Simulation summary

[r2SCAN meta-GGA] wurtzite BeSe: volume per atom = 17.3 Å^3/atom
[r2SCAN meta-GGA] TiRuCoGa (space group F-43m), at 2 GPa: volume per atom = 12.9 Å^3/atom
[DFT (PBEsol)] Ge4Si7C (space group P3m1, trigonal), (0001) biaxial strain, ε = -1.5%: volume per atom = 18.9 Å^3/atom
[DFT (PBEsol)] AlAg (space group P-3m1, trigonal), superlattice with a 2 + 2 repeat: volume per atom = 16.3 Å^3/atom [lab value: AlAg (R-3m): volume 17.18 Å³/atom (diffraction)]
[BEEF-vdW] CaSnS2 (space group P4/mmm), -1.5% biaxial strain in the (001) plane: volume per atom = 24.2 Å^3/atom
[DFT (PBEsol)] BaYAgS2Se (space group Cmcm, orthorhombic): volume per atom = 24.6 Å^3/atom
[r2SCAN meta-GGA] LaYRu4Si4 (space group P4/nmm, tetragonal): volume per atom = 17.2 Å^3/atom
[HSE06 hybrid DFT] YGaOSe2 (space group P4/nmm, tetragonal): volume per atom = 19.4 Å^3/atom
[r2SCAN meta-GGA] Sc2Mn3Si5 (space group Ibam, orthorhombic): volume per atom = 14.3 Å^3/atom
[r2SCAN+U] FeV5O12 (space group P1, triclinic): volume per atom = 13.5 Å^3/atom
[r2SCAN+rVV10] C28H18N4O4S4 (space group P-1): volume per atom = 10.7 Å^3/atom
[r2SCAN meta-GGA] Sc2W (space group P4/nmm, tetragonal): volume per atom = 21.9 Å^3/atom
[HSE06 hybrid DFT] BaOsGeO6 (space group P312, trigonal): volume per atom = 14.5 Å^3/atom
[MACE-MPA-0 (machine-learned potential)] V5Al4 (space group I4/mmm, tetragonal), (110) biaxial strain, ε = +1%: volume per atom = 14.3 Å^3/atom
[r2SCAN+rVV10] Ag2CrV2Te6 (space group C2/m, monoclinic): volume per atom = 26.4 Å^3/atom
[r2SCAN meta-GGA] Ba3SrCu4O8 (space group Cm, monoclinic): volume per atom = 16.0 Å^3/atom
[rev-vdW-DF2] ZnCdAt4 (space group P2/m, monoclinic): volume per atom = 38.4 Å^3/atom
[DFT (PBEsol)] LiMgPdSn-type VFeCoSi: volume per atom = 10.9 Å^3/atom
[HSE06 hybrid DFT] KLaTe2 (space group R-3m, rhombohedral): volume per atom = 39.3 Å^3/atom [lab value: volume 38.36 Å³/atom (diffraction)]
[r2SCAN meta-GGA] LuCN2F (space group Cmcm): volume per atom = 11.3 Å^3/atom
[DFT (PBEsol)] Sr2Fe2O5 (space group Pbcm), +1.6% uniaxial strain along [010]: volume per atom = 12.9 Å^3/atom [lab value: unstrained Sr2Fe2O5 (Ima2): volume 13.57 Å³/atom (diffraction)]
[r2SCAN meta-GGA] Hf2TaRu5Si2 (space group P4/mbm, tetragonal): volume per atom = 15.3 Å^3/atom
[r2SCAN meta-GGA] VSi (space group P213): volume per atom = 13.1 Å^3/atom
[r2SCAN meta-GGA] Fe3Ni2Pd3 (space group Pmmm, orthorhombic): volume per atom = 12.9 Å^3/atom